Computed values

With r²SCAN, we obtain for Mn4Co8Ge3Si [R-3m, no. 166] a mean Bader basin volume (Mn) of 9.8 Å³, a mean Bader basin volume (Co) of 11.4 Å³, a mean Bader basin volume (Ge) of 13.1 Å³ and a mean Bader basin volume (Si) of 11.9 Å³.
With r²SCAN, we obtain for ZnTi5N6 [C2/m] a magnetic moment of 0.00 μB per atom.
Calculations on Pr2CuO4 [Cmce, no. 64] with r2SCAN+U yield an electrons per atom (filled shells, Pr 5d) of 1.3, a band centre from the valence band top (filled shells, Pr 5d) of -3.04 eV, an electrons per atom (filled shells, Cu 3d) of 9.2, a band centre from the valence band top (filled shells, Cu 3d) of -3.53 eV, an electrons per atom (filled shells, O 2p) of 5.0 and a band centre from the valence band top (filled shells, O 2p) of -2.66 eV.
Calculations on B2 CoAl with PET-OMat-S (machine-learned potential) (remark: without LO-TO splitting) yield a highest zone-center phonon of 326 cm⁻¹.
With r2SCAN+rVV10, we obtain for Tl3Pb2CrSe6 [C2/m, no. 12] a site moments (Cr) of 2.77 μB.
Calculations on ordered W0.75Mo0.25N [P3m1, no. 156] with PBEsol yield a lowest optical phonon at the zone centre (negative if imaginary) of 47.85 cm⁻¹.
With r²SCAN, we obtain for α-AgF2 a calculated band gap of 0.76 eV. In experiments on it, the band gap is 2.2 eV (alpha-AgF2, ceramic, spectroscopic ellipsometry).
Calculations on K0.5Na0.5TaO3/NaNbO3 grown on NaNbO3(001) with a dielectric-dependent hybrid + spin-orbit coupling yield a hole barrier from the first layer into the second of -0.030 eV, a calculated first layer's gap of 4.049 eV and a calculated second layer's gap of 3.531 eV.
Calculations on the ε-Ag3Sn(0 0 1) surface (2 Ag termination above AgSn) with r²SCAN yield a surface energy of 0.68 J/m².
With r2SCAN with HSE06 band edges, we obtain for the crystalline Ir3Pt–a-ZrO2 interface (remark: a learned potential made the glass; doubtful) a hole barrier of 2.928 eV.
Calculations on Sr2HfVO6 [C2/m, no. 12] with HSE06 yield a calculated least direct gap of 2.41 eV and a calculated band gap with spin-orbit coupling of 2.41 eV.
With r²SCAN, we obtain for La6Sn2CN [Fm-3m, no. 225] (remark: metallic, and in good metals electrons carry most of the heat) a bulk over shear modulus of 1.60, a longitudinal sound speed of 4.42 km/s, a transverse sound speed of 2.58 km/s, a mean sound speed of 2.86 km/s, a Debye temperature of 282 K and a minimum lattice thermal conductivity of 0.58 W/(m K).
Calculations on Sr2MnAlS5 [P1, no. 1] with r²SCAN yield a bulk over shear modulus of 1.77, a longitudinal sound speed of 4.97 km/s, a transverse sound speed of 2.82 km/s, a mean sound speed of 3.14 km/s, a Debye temperature of 331 K and a minimum lattice thermal conductivity of 0.74 W/(m K).
Calculations on Ba4MnGa2S6F4 [Cmce] with r²SCAN yield an elastic constant (C11) of 84.6 GPa, an elastic constant (C12) of 37.6 GPa, an elastic constant (C13) of 39.5 GPa, an elastic constant (C22) of 100 GPa, an elastic constant (C23) of 34.8 GPa and an elastic constant (C33) of 72.5 GPa.
With r²SCAN, we obtain for RhSnTe [P21/c, no. 14] (T = 600 K) a lattice thermal conductivity of 5.4 W/(m K), an isotopically pure lattice thermal conductivity of 5.5 W/(m K), a lattice thermal conductivity in 100 nm grains of 3.6 W/(m K), a lattice thermal diffusivity of 3.0 mm²/s, an isochoric heat capacity of 1.81 MJ/(m³ K) and a heat capacity weighted anharmonic linewidth percent of frequency of 1.0.
Calculations on Rb3In3RhO8 [R-3m, no. 166] with HSE06 yield a calculated least direct gap of 1.57 eV.